Computed values

r²SCAN+rVV10 run on C6H6N4O (P21/c) finished: atomic volume = 10 Å³/atom [experiment: volume = 10.72 Å³/atom (293 K, diffraction)]